Computed values

At the r²SCAN level, the (110) surface of Nb4MoSb4 (I4/m) (ending in Sb over Nb) shows a shift of the outer Sb atoms toward the vacuum, relative to the slab midplane of 0.03 Å. According to r²SCAN, YIn3O6 (#148) has a mass density of 6.67 g/cm^3, a decomposition energy (negative if stable) of 40 meV atom⁻¹ and a cohesive energy of the solid of 5.15 eV atom⁻¹. According to r²SCAN, TiMo7 (#123) has an intrinsic resistivity at 300 K of 6.7 μΩ cm. At the GGA-PBEsol level, AgTeS (#1) shows a harmonic average of the effective mass of holes over crystal directions of 0.785 m₀, a Voigt–Reuss–Hill shear modulus of 11.93 GPa, an aggregate Young's modulus Y (VRH) of 32.19 GPa, a highest Gamma-point phonon wavenumber of the calculated cell of 482.8 1/cm, a VRH Poisson's ratio of 0.349 and a polycrystalline longitudinal sound velocity of 2.940 km s⁻¹. At the r²SCAN level, AgAlSe2 (P3m1) (+1.5% uniaxial strain along [1-100], other dimensions held) shows a theoretical electronic band gap of 1.44 eV. Measurements on unstrained AgAlSe2 (I-42d) find a band gap of 2.55 eV. At the r²SCAN level, Ca5Lu5Co2Ni14GaSi3 (#2) shows a cell volume per atom of 15.1 Å3/atom. According to r2SCAN+rVV10, amorphous C57H43 at 1.825 g/cm³ (remark: a learned potential made the glass; this method failed its lab check; its conductivities tend to be low) has an Allen-Feldman thermal conductivity at 600 K of 1.33 W/m-K. At the r2SCAN shifted to the HSE06 gap level, Ba3Sc(CO3)F7 (Cmcm) shows an index of refraction along a at a wavelength of 589 nm of 1.60, a b-axis refractive index at 589 nm of 1.62 and a c-axis refractive index at 589 nm of 1.54. According to r2SCAN+rVV10, V substituting for Zn (site 1 of 3) in Cd3HgZn3Te7 (R3m) (1 in 9) (remark: doubtful: it includes the strain energy of another functional's geometry) has a substitutional energy of 0.78 eV. At the r²SCAN level, the (101) face of SrRh2P2 (#139) (P-terminated, with Rh beneath) shows an E_surf of 0.97 J/m². At the r²SCAN level, the (021) surface of MnCoAl (Cmcm) shows an E_surf of 2.10 J/m². According to r2SCAN with HSE06 band edges, a chlorine substitutional on oxygen (Cl_O) in NbO(AsO4) (#85) (Wyckoff 2c, x = 0.25, y = 0.25, z = 0.73) (remark: further charges may be stable) has a trap level E_t − E_v (+/0) of 4.01 eV and a trap depth E_c − E_t (+/0) of 0.82 eV.